DFT results

With DFT-HSE06, we obtain for the Y–vacancy complex (Y(Al)–Va(Al)) in corundum (aluminum oxide) (remark: the host may rearrange around Y_Al–v_Al(+3); Y_Al–v_Al can rearrange into a lower defect; another spin is within 0.1 eV) a M_tot (q = +3) of 4 Bohr magnetons.
With DFT-r2SCAN, we obtain for AgMgPO4 (space group I-4) a mean on-site interatomic force constant (IFC) for Ag of 50 N/m, a mean on-site interatomic force constant (IFC) for Mg of 213 N/m, a mean on-site interatomic force constant (IFC) for P of 999 N/m and a mean on-site interatomic force constant (IFC) for O of 342 N/m.
Calculations on M-gadolinium tantalate(1 1 -1) (top layer O, then Gd) with DFT-r2SCAN yield a theoretical surface gap of 4.39 eV.
With DFT-r2SCAN, we obtain for the (100) surface of Sc5RuAl4 (space group P4/mmm) (ending in RuAl4 over 5 Sc) a WF of 3.98 eV.
With DFT-PBEsol, we obtain for Ti12Mn12N5 (space group F-43m) a cell volume per atom of 11.5 A^3/atom.
With DFT-r2SCAN, we obtain for a (1 0 0)-oriented surface of cobalt diselenide (CoSe2) (space group C2/m) (8.8 Å slab) a WF of 5.27 eV.
Calculations on BaSr2Al2Sn2 (space group Immm) with DFT-r2SCAN yield a median phonon energy weighted by contribution to the resistivity at 77 K of 13 meV.
Calculations on Y3MoB7 (space group Cmcm) with DFT-r2SCAN yield a cell volume per atom of 12.0 A^3/atom.
Calculations on IrPt2Sn4(10-11) (space group R-3m) (10.9 Å slab) with DFT-r2SCAN yield a ⟨dNN⟩ of 2.676 Å, a geometric slab thickness excluding atomic radii of 9.296 Å and a minimum interatomic distance of 2.640 Å.
Calculations on KHfON (space group Pca2_1) with DFT-r2SCAN yield an E_f of -2.09 eV atom⁻¹.
Calculations on TmNiP (space group P6_3/mmc) with DFT-r2SCAN yield a small-sphere absorption in water over the 400–700 nm range of 21 μm²/μm³ and a small-sphere absorption in water over the 700–1350 nm range of 7.6 μm²/μm³.
Calculations on Cu2SiS3 (space group Cmc2_1) with DFT-HSE06 yield a theoretical smallest direct band-gap energy Eg,dir of 2.64 eV. In the lab, Cu2SiS3 (Cc) shows a band gap of 2.56 eV (powder).
Calculations on Na3Mg2TaO6 (space group C2/m) with DFT-r2SCAN yield a nearest-neighbour Ta–O distance of 2.00 Å, a nearest-neighbour Mg–O distance of 2.12 Å and a nearest-neighbour Na–O distance of 2.35 Å.
Calculations on SrNi4Sn6 (space group I-42m) with DFT-r2SCAN yield a Ni quadrupolar coupling constant CQ (absolute value) of 6.95 MHz and a highest Ni NQR frequency of 3.55 MHz.
With rev-vdW-DF2, we obtain for Lu2CCl2 (space group R-3m) (at 2 GPa) a directionally averaged hole effective mass (harmonic mean) of 0.874 m_e.
Calculations on ScRuAl (space group Imma) with DFT-r2SCAN yield a ħω_p of 3.99 eV, a square root of the mean-square Fermi velocity of 4.64 ×10⁵ m/s, an interconnect figure of merit ρλ of 15.5 ×10⁻¹⁶ Ω m², a plasma frequency along the direction where it is lowest of 2.98 eV, a maximum plasma frequency of 4.82 eV and a resistivity–mean free path product along the best axis of 10.7 ×10⁻¹⁶ Ω m².
With DFT-r2SCAN, we obtain for Ca(HF2)F (space group Cmce) an a-axis hole mass mh,a of 6.7 m_e, a hole effective mass along the c axis of 9.2 m_e and a mh* along b of 14 m_e.
Calculations on Y2MnCoSi2 (space group P-4m2) with r2SCAN with spin–orbit coupling yield a spin contribution to the magnetization of 0.27 T.
With r2SCAN with HSE06 band edges, we obtain for Al incorporated on the Zr sublattice (Al(Zr)) in reidite (zirconium silicate) (Δμ at the growth limit of lowest defect ΔHf) (remark: further charges may be stable) a formation energy at the VBM for charge state +1 of 3.18 eV, a formation energy at the VBM for charge state 0 of 3.65 eV and a formation energy at the VBM for charge state -1 of 4.91 eV.
Calculations on O on P's site next to interstitial H in zinc-blende InP (space group F-43m) with DFT-HSE06 yield a metastable (2+/1+) defect level above the top of the valence band of 0.85 eV and a metastable (2+/1+) defect level below the bottom of the conduction band of 0.50 eV.
Calculations on Sr9Cu2Zn4O14 (space group C2/m) with r2SCAN with HSE06 band edges yield a p-type doping limit above the VBM of 0.75 eV and a depth of the n-type pinning level below EC of 1.01 eV.
With DFT-r2SCAN, we obtain for AuAs2 (space group Pnnm) a ħω_p of 5.38 eV, a square root of the mean-square Fermi velocity of 7.45 ×10⁵ m/s, an interconnect figure of merit ρλ of 13.4 ×10⁻¹⁶ Ω m², a plasma frequency along the direction where it is lowest of 4.94 eV, a maximum plasma frequency of 5.78 eV and a resistivity–mean free path product along the best axis of 11.7 ×10⁻¹⁶ Ω m².
With r2SCAN+rVV10, we obtain for La3BiN (space group P-1) an electric field gradient Vzz at Bi of -14.3 ×10²¹ V/m², an asymmetry parameter of the electric field gradient at Bi of 0.49, a Bi quadrupolar coupling constant CQ (absolute value) of 146 MHz and a highest Bi NQR frequency of 23.8 MHz.
With r2SCAN+rVV10 with HSE06 band edges, we obtain for P-4m2 InGaSb2(001) [zincblende (100)] deposited on Fm-3m CaS(100) a valence band offset (InGaSb2 relative to CaS) of 2.24 eV and a conduction band offset (InGaSb2 relative to CaS) of -1.04 eV.
Calculations on MnHfTaO6 (space group P42nm) with DFT-HSE06 yield a largest absolute integrated magnetization in any Mn atomic sphere of 3.40 Bohr magnetons.
Calculations on CaMg5ZnCu (space group Imm2) with DFT-HSE06 yield an E_f of -0.07 eV atom⁻¹.
Calculations on LiAgAl2Se4 (space group I-42m) (+5.4% shear strain between [110] and [001]) with DFT-r2SCAN (remark: without LO-TO splitting) yield a highest optical phonon frequency at Γ of 410 1/cm.
Calculations on Pt2Te (space group P6_3/mmc) with PET-OMat-S (machine-learned potential) yield a cell volume per atom of 19.9 A^3/atom.
Calculations on Ba incorporated on the Hf site (Ba(Hf)) in melt-quenched amorphous Hf0.3333O0.6667 (site-averaged) with DFT-HSE06 (remark: this method failed its lab check; a learned potential made the glass) yield a (0/1−) defect level above the top of the valence band of 2.76 eV, a (0/1−) defect level below the bottom of the conduction band of 2.90 eV, a (1−/2−) defect level above the top of the valence band of 1.51 eV, a (1−/2−) defect level below the bottom of the conduction band of 4.15 eV, a (0/2−) defect level above the top of the valence band of 2.13 eV and a (0/2−) defect level below the bottom of the conduction band of 3.52 eV.
With DFT-r2SCAN, we obtain for KBa3IrO6 (space group R-3c) a splitting between the top valence band and the next same-spin band of 0.00 eV.
Calculations on Rh3Ir (space group Pm-3m) (-3% [001] uniaxial strain) with PET-OMat-S (machine-learned potential) yield a frequency of the lowest Γ-point optical mode (negative values denote imaginary frequencies) of 138.1 1/cm.
Calculations on NiFeCr4S8 (space group F-43m) with DFT-r2SCAN yield a site-projected magnetic moment of Ni of -1.08 Bohr magnetons, a site-projected magnetic moment of Fe of -3.43 Bohr magnetons and a site-projected magnetic moment of Cr of 2.71 Bohr magnetons.